DFT results

1. Cr3Re (#223): PBE computed VBM–CBM gap 0.00 eV
2. AgF6Ru (#148): r2SCAN computed smallest direct gap 1.02 eV
3. LuO7Si2Tl (#5): r2SCAN ion-clamped dielectric constant 3.58, lowest optical phonon frequency at Γ 72 cm^-1, highest zone-centre phonon wavenumber with the longitudinal-optical (LO) correction 1166 cm^-1
4. marcasite-type RuP2 (Pnnm): LDA (remark: doubtful) directionally averaged hole effective mass (harmonic mean) 0.257 m_0
5. Bi(BF4)F2 (P4/nmm): r2SCAN atomic volume 14.9 Å3/atom
6. Br12Ca7Hg5O6 (#6): r2SCAN net magnetization 0.00 μB per atom
7. NbMoCo6 (P-6m2): MACE-MPA-0 (machine-learned potential) ΔEf -0.09 eV atom⁻¹
8. InN5Sc4 (#87): LDA computed VBM–CBM gap 0.88 eV
9. CsSrBi6 (R-3m): r2SCAN ρ 7.95 g/cm^3, atomisation energy per atom 2.32 eV atom⁻¹, DOS at EF 0.629 per eV per atom
10. Rb2K4S3 (Ama2): r2SCAN ρ 2.47 g/cm^3, decomposition energy (negative if stable) 15 meV/atom, atomisation energy per atom 2.77 eV atom⁻¹
11. B2FeHfO6 (#2): r2SCAN+U atomic volume 10.1 Å3/atom
12. Rh2O3(II)-type Ga2O3: r2SCAN computed VBM–CBM gap 3.25 eV [experiment: Ga2O3 (C2/m): band gap 4.9 eV (bulk)]
13. CsO2Sc (#15): r2SCAN ρ 2.87 g/cm^3, decomposition energy (negative if stable) 144 meV/atom, atomisation energy per atom 5.34 eV atom⁻¹
14. CrF3Rb (#15): r2SCAN+U computed VBM–CBM gap 1.36 eV
15. Pd3S4Y (#223), no spin: r2SCAN ρ 6.00 g/cm^3, atomisation energy per atom 4.58 eV atom⁻¹, DOS at EF 0.42 per eV per atom
16. HfO4Ti (#13): r2SCAN ρ 7.26 g/cm^3, decomposition energy (negative if stable) 19 meV/atom, atomisation energy per atom 7.28 eV atom⁻¹ [experiment: HfO4Ti (Pbcn): density 7.21 g/cm³]
17. CrF3Ir2MnO5 (#31): r2SCAN max. atomic moment 4.21 μ_B, net magnetization 0.00 T, magnitude of the spin polarisation P at the Fermi energy 0.0 %, energetic preference for ferromagnetism over the lowest-lying alternative ordering -10 meV per magnetic atom
18. Pb2Cu(BO3)2 (C2/m): r2SCAN+rVV10 max. atomic moment 0.63 μ_B, net magnetization 0.00 T, energetic preference for ferromagnetism over the lowest-lying alternative ordering -63 meV per magnetic atom
19. mitrofanovite Pt3Te4: PBE ρ 10.53 g/cm^3, decomposition energy (negative if stable) -6 meV/atom, atomisation energy per atom 4.13 eV atom⁻¹, DOS at EF 0.33 per eV per atom
20. Al2LaNbO9Sr2 (#164): HSE06 computed smallest direct gap 4.56 eV
21. fluorite CdF2 (#225): PBE lowest q = 0 optical phonon frequency ν_opt (minus sign if imaginary) 201.1 cm^-1, average high-frequency dielectric constant 2.818, directionally averaged long-wavelength refractive index 1.679, Δn (ne − no) 0.000 [experiment: electronic permittivity 2.4, refractive index 1.56 (at 589 nm, 298 K)]
22. Hf2Zr2TiS10 (R-3m): SevenNet-l3i5 (machine-learned potential) atomic volume 18.8 Å3/atom
23. CsFeGeO4 (#5): r2SCAN ΔEf -1.86 eV atom⁻¹
24. W2MoS6 (Cm), sheet, 1 layer: PET-MAD-S 1.6+D3(BJ) (machine-learned potential) energy of cleavage 0.50 J/m^2